grossite (CaAl4O7); a hybrid's calculation of manganese's light (HSE06 ΔSCF on r2SCAN+U's structure, scaled to measurement); Mn²⁺ emission energy 2.24 eV